Calculated properties

When cubic Fe3Ag [Pm-3m, cubic] is calculated with PW91, the average DOS within approximately ±0.4 eV of the Fermi level is 0.983 states/eV per atom, the spin polarisation of the electronic states near the Fermi level is -47.86 % and the maximum spin magnetic moment on a single atom is 2.498 μ_B. We ran GGA-PBEsol on rhombohedral TiMoC [R3m, rhombohedral] (on the lattice of TiTaC) and found that its average DOS within approximately ±0.2 eV of the Fermi level is 0.711 states/eV per atom, its ⟨vF⟩ is 2.567 10⁵ m/s, its directionally averaged bare plasma frequency is 3.245 eV, its intraband plasma energy for polarisation parallel to the basal plane is 3.146 eV, its ωp ∥ c is 3.436 eV and its orientationally averaged ρλ figure of merit is 13.98 10⁻¹⁶ Ω m². When rhombohedral germanium monotelluride (+1% biaxial strain in the (11-20) plane) is calculated with CHGNet 0.3.0 (machine-learned potential), the lowest optical-branch frequency at the BZ center (negative for an imaginary mode) is 40.49 1/cm. When a Sb-on-Se substitution (Sb_{Se}) (site 5 of 5) in trigonal TiSn2SSe5 [P3m1, trigonal] (1 in 20) is calculated with PBE+D3(BJ), the calculated E_gap (HOMO-LUMO) is 0.000 eV. When L10 titanium monoaluminide (-1.5% biaxial strain in the (001) plane) is calculated with revPBE, the average DOS within approximately ±0.2 eV of the Fermi level is 0.907 states/eV per atom, the ⟨vF⟩ is 3.749 10⁵ m/s, the strain energy per atom is 4.028 meV atom⁻¹ and the mean in-plane normal stress in the tension-positive convention is -2.777 GPa. We ran r2SCAN meta-GGA on tetragonal Rb2V2F11 [I4/mmm, tetragonal] and found that its density is 2.98 g/cm3, its energy relative to the most stable decomposition products is 56 meV atom⁻¹, its cohesive energy is 4.47 eV atom⁻¹ and its electronic density of states at the Fermi level N(EF) is 0.73 per eV per atom. We ran vdW-DF2 on Mo substituting for Ta in Ta2O5 [Cmmm] (1 in 8) (remark: doubtful: it includes the strain energy of another functional's geometry) and found that its energy of substitution is 3.87 eV. We ran r2SCAN meta-GGA on orthorhombic Li2CO3 (dilithium carbonate) [Cmc21, orthorhombic] (remark: without LO-TO splitting) and found that its highest phonon wavenumber at q = 0 (without LO–TO splitting) is 1496 1/cm. When Li2CO3 (C2/c) is measured, the highest zone-centre phonon is 1468 cm⁻¹ (powder, ATR infrared spectroscopy). We ran r²SCAN+U on Pb2FeVO6 [Pm] and found that its magnetic moment per atom is 0.00 μB/atom. We ran PBEsol+DMFT at 600 K, paramagnetic on cubic perovskite BaMoO3 [Pm-3m, cubic] and found that its DMFT mass enhancement 1/Z is 1.7, its Sommerfeld coefficient γ per formula unit from DMFT is 9.1 mJ/(mol K²), its maximum DMFT instantaneous local moment √⟨m_z²⟩ is 1.83 μ_B, its largest screened local moment along one axis from paramagnetic DMFT is 0.7 μ_B and its Eg (DMFT, paramagnetic) is 0.0 eV. We ran r²SCAN+rVV10 on Na5Li2P5O16 [Cc] and found that its magnetic moment per atom is 0.00 μB/atom. When AgAuCl4 [C2/c] is calculated with GGA-PBE, the magnetic moment per atom is 0.00 μB/atom. When cubic Mo2Ni3Ga8 [I-43d, cubic] is calculated with r2SCAN meta-GGA, the magnetic moment per atom is 0.00 μB/atom. When tetragonal Ca2Lu5As5 [I4/mmm, tetragonal] is calculated with r2SCAN meta-GGA, the density is 6.93 g/cm3, the energy relative to the most stable decomposition products is 39 meV atom⁻¹, the cohesive energy is 4.73 eV atom⁻¹ and the electronic density of states at the Fermi level N(EF) is 0.23 per eV per atom. We ran a calculation of effective masses (r²SCAN on HSE06's structure, without spin-orbit coupling) on CuGaSi2As4 [I-42m] and found that its effective hole mass mh* along the direction of smallest mass is 0.28 mₑ, its hole effective mass in the heaviest direction is 0.36 mₑ, its separation ΔE between the top valence band and the next lower band at the hole band edge is 0.00 eV, its minimum energy separation to the next conduction band for states near the CBM is 0.97 eV, its minimum VB1–VB2 splitting over states near the VBM is 0.00 eV and its energy separation between the CBM and the opposite-spin conduction band edge is 0.00 eV. We ran rigid-ion Morse (force field) on trigonal ordered Mg0.5Zn0.5O [P3m1, trigonal] (-2% biaxial strain in the (0001) plane) and found that its strain energy per atom is 5.012 meV atom⁻¹ and its mean in-plane normal stress in the tension-positive convention is -3.559 GPa.